1. zinc titanium fluoride (ZnTiF6) [Fm-3m]: r²SCAN (remark: without LO-TO splitting) highest zone-center phonon frequency 682 cm-1
2. alpha-Hg2MoO4: r2SCAN+rVV10 (remark: without LO-TO splitting) highest zone-center phonon frequency 891 cm-1
3. Ba2Sc2P2N [I4/mmm]: r²SCAN (remark: doubtful: it relaxed to a cell whose proportions differ from the given one's by over 8%; without LO-TO splitting) highest zone-center phonon frequency 449 cm-1
4. vanadium molybdenum chromium oxide (VMo2CrO6) [R3], under 8 GPa: r²SCAN (remark: without LO-TO splitting) highest zone-center phonon frequency 712 cm-1
5. h-BN, uniaxially strained by +1.5% along [1-100], zero transverse strain: rVV10 (remark: without LO-TO splitting) highest zone-center phonon frequency 1294 cm-1; vs expt.: unstrained BN (hexagonal, AA' stacking, P63/mmc): highest zone-centre phonon = 1367 cm⁻¹ (infrared spectroscopy)
6. praseodymium lutetium selenide (PrLuSe3) [Cmcm]: r2SCAN+rVV10 (remark: without LO-TO splitting) highest zone-center phonon frequency 218 cm-1
7. Si2Ge3C [Imm2], +1% (001) biaxial strain, out-of-plane dimension fixed: r²SCAN (remark: without LO-TO splitting) highest zone-center phonon frequency 638 cm-1
8. TiCuIn [P63/mmc]: HSEsol (remark: without LO-TO splitting) highest zone-center phonon frequency 239 cm-1
9. Ca2PbO4 [Pbam]: r²SCAN (remark: without LO-TO splitting) highest zone-center phonon frequency 560 cm-1
10. 9R-BaRuO3 [R-3m], -1.2% uniaxial strain along [11-20]: r²SCAN (remark: without LO-TO splitting) highest zone-center phonon frequency 648 cm-1; vs expt.: unstrained BaRuO3 (9-layer polytype, R-3m): highest zone-centre phonon = 625 cm⁻¹ (single crystal, 300 K, Raman scattering)
11. rutile SnO2: vdW-DF-cx (remark: without LO-TO splitting) highest zone-center phonon frequency 734 cm-1; vs expt.: highest zone-centre phonon = 773 cm⁻¹ (rutile (cassiterite), Raman)
12. CoCr2Se3S [Cm]: r²SCAN (remark: without LO-TO splitting) highest zone-center phonon frequency 339 cm-1
13. InBNP [Cm]: PET-MAD-S 1.6 (machine-learned potential) (remark: without LO-TO splitting) highest zone-center phonon frequency 1188 cm-1
14. Ti-Mo-Ni compound Ti3Mo2Ni [P4/mmm]: PET-OMat-S (machine-learned potential) (remark: without LO-TO splitting) highest zone-center phonon frequency 262 cm-1
15. scandium titanium phosphide (ScTiP2) [I4_1/amd]: PBEsol (remark: without LO-TO splitting) highest zone-center phonon frequency 408 cm-1
16. CaMnGeO4 [Pnma]: r2SCAN+U (remark: without LO-TO splitting) highest zone-center phonon frequency 760 cm-1